Simulation summary

Zr3NiO (Cmcm), at 600 K by DFT-r2SCAN → median free path (heat carriers) 18 nm, median speed (heat carriers) 2.9 km/s, median lifetime (heat carriers) 5.4 ps
InAs/AlAs interface, coherently strained to (001)-oriented In₀.₄₈₂Al₀.₅₁₈As by HSE06 + spin-orbit coupling → electron barrier from the first layer into the second 0.791 eV, hole barrier from the first layer into the second 0.557 eV, theoretical first layer's gap 0.317 eV, theoretical second layer's gap 1.67 eV
CrSCl, sheet by DFT-HSE06 → net moment 1.00 μB per atom
CaMg₂Zn₃ (P6₃/mmc) by DFT-r2SCAN → resistivity times mean free path along worst axis 16.5 ×10⁻¹⁶ Ω m²
diamond cubic Si (Fd-3m), As on Si's site next to Pt on Si's site by DFT-HSE06 (remark: another spin is within 0.1 eV) → net spin moment (charge -1) 2 μB
BaLaAlGeO₆ (F4̄3m) by DFT-HSE06 → theoretical least direct gap 4.80 eV, density 6.90 g/cm³, energy above competing phases 128 meV/atom
MoP (P6₃/mmc) by DFT-HSE06 → bulk modulus 246 GPa [expt.: MoP (WC-type hexagonal, P-6m2): bulk modulus 213 GPa (powder, 300 K, high-pressure synchrotron XRD)]
RhBO₃ (R3̄c) by DFT-r2SCAN → highest phonon frequency 1347 cm-1, highest longitudinal phonon frequency at gamma 1330 cm-1, mean phonon frequency 576 cm-1, Debye temperature of the mean phonon frequency 1104 K, widest phonon gap 265 cm-1, zero point energy 107.0 meV/atom
SrNiP (Cmce) by DFT-r2SCAN → elastic constant (C44) 83.9 GPa, elastic constant (C55) 20.1 GPa, elastic constant (C66) 18.1 GPa
FeV5(PO4)6 (P1) by DFT-HSE06 → sizes of the largest moments within atomic spheres (Fe) 4.01 μB, sizes of the largest moments within atomic spheres (V) 1.58 μB
ScMoC2 (R-3m) by DFT-PBEsol → density 6.32 g/cm³, energy above competing phases 19 meV/atom, states at Fermi level 0.43 per eV per atom
LaScZn₄ (P6/mmm) by DFT-r2SCAN → electrons per atom (filled shells, La 5d) 2.6, band centre from the Fermi level (filled shells, La 5d) -1.58 eV, electrons per atom (filled shells, La 4f) 0.1, band centre from the Fermi level (filled shells, La 4f) -1.12 eV, electrons per atom (filled shells, Sc 3d) 2.2, band centre from the Fermi level (filled shells, Sc 3d) -1.64 eV
Sr3V2O8 (R-3m), -3.6% biaxial strain in the (0001) plane by DFT-PBEsol (remark: doubtful: two programs disagree under PBEsol) → lowest optical phonon at the zone centre (negative if imaginary) -27.10 cm⁻¹
Sr2MnPdO6 (R-3m) by r2SCAN+U → density 5.80 g/cm³
Au₂Sn (Fm3̄m) by BLYP → theoretical band gap 0.00 eV
CdIn₂GeAs₄ (I4̄2m), Ge on the In site by r2SCAN+rVV10 with HSE06 band edges → transition level above valence band (+1/0) 0.46 eV, transition level below conduction band (+1/0) 0.00 eV
jacobsite (MnFe₂O₄) by r2SCAN+U → electrons per atom (filled shells, Mn 3d) 5.2, band centre from the valence band top (filled shells, Mn 3d) -2.48 eV, electrons per atom (filled shells, Fe 3d) 5.7, band centre from the valence band top (filled shells, Fe 3d) -6.38 eV, electrons per atom (filled shells, O 2p) 5.2, band centre from the valence band top (filled shells, O 2p) -3.81 eV
Bi3InSn2Se8 (C2/m), In vacancy, in the growth that favours it most by r2SCAN+rVV10 with HSE06 band edges → formation energy with Fermi level at valence band top (charge +3) 1.49 eV, formation energy with Fermi level at valence band top (charge -2) 2.49 eV, formation energy with Fermi level at valence band top (charge -3) 2.61 eV
La4P2Se (R-3m) by r2SCAN+rVV10 → cohesive energy 5.52 eV/atom, density 5.44 g/cm³
Al₂AsSb (Aem2) by DFT-HSE06 → theoretical band gap 1.65 eV
Cu₂ZrSe₃ (P2₁/m) by r2SCAN+rVV10 → electron mass (along b) 0.31 m_e, electron mass (at 11° from c) 0.92 m_e, electron mass (at 11° from the normal to the bc plane) 7.2 m_e
SrCu₂Te₂ (I4/mmm), -1.2% uniaxial strain along [100] by DFT-r2SCAN → energy relative to the unstrained cell 1.039 meV/atom, uniaxial stress, positive in tension -1.140 GPa
HfNiRhSn (F4̄3m) by DFT-r2SCAN → electrons per atom (filled shells, Hf 5d) 3.0, band centre from the Fermi level (filled shells, Hf 5d) -3.23 eV, electrons per atom (filled shells, Ni 3d) 8.9, band centre from the Fermi level (filled shells, Ni 3d) -2.01 eV, electrons per atom (filled shells, Rh 4d) 8.4, band centre from the Fermi level (filled shells, Rh 4d) -3.10 eV
Tl₂SnS₃ (C2/m) by r2SCAN+rVV10 (remark: has imaginary modes) → most imaginary phonon frequency -12 cm-1, highest phonon frequency 380 cm-1, highest longitudinal phonon frequency at gamma 380 cm-1
(0001) NiGe surface (P6/mmm), no spin by DFT-r2SCAN → work function 4.85 eV
Ho3CuSnS7 (P63) by DFT-r2SCAN → electron density of states mass 1.3 m_e, effective density of conduction states at 300 K 3.8e+19 per cm³, distance to the next conduction band 0.34 eV, hole mass 1.3 m_e, hole density of states mass 1.9 m_e, effective density of valence states at 300 K 6.6e+19 per cm³
Co₄PtPd₃ (R3m) by DFT (LDA) → density of states within about 0.2 eV of the Fermi level 1.045 states/eV per atom, spin polarisation near the Fermi level -54.07 %, largest spin moment on one atom 1.788 μB
tetragonal Si₃Ge(110) [diamond structure (100)] grown on tetragonal ZrO₂(001) by r2SCAN+rVV10 with HSE06 band edges → valence offset (film less substrate) 4.44 eV, conduction offset (film less substrate) -0.43 eV [expt.: the interface of Si0.75Ge0.25 with ZrO2: valence band offset 3.13 eV (in size, XPS), conduction band offset 1.76 eV (in size, XPS)]
Ho6MnTe2 (P-62m) by r2SCAN+rVV10 → shear modulus 36.4 GPa, Young's modulus 91.2 GPa, Poisson ratio 0.25, density 9.10 g/cm³, hydrostatic bulk modulus 60.6 GPa, universal anisotropy index 0.36
Fe9Ga7O24 (P1) by r2SCAN+U → largest atomic moment 3.92 μB, magnetisation 0.00 T, lead of parallel spins over the best other order -141 meV per magnetic atom
Sr4SbPO (I4mm) by r2SCAN+rVV10 → rms displacement along one axis at 0 K (Sr) 0.047 Å, rms displacement along one axis at 0 K (Sb) 0.040 Å, rms displacement along one axis at 0 K (P) 0.058 Å, rms displacement along one axis at 0 K (O) 0.060 Å
(001) AgMn₂AlTe₄ surface (P4̄m2) by r2SCAN+rVV10 → surface energy 0.15 J/m²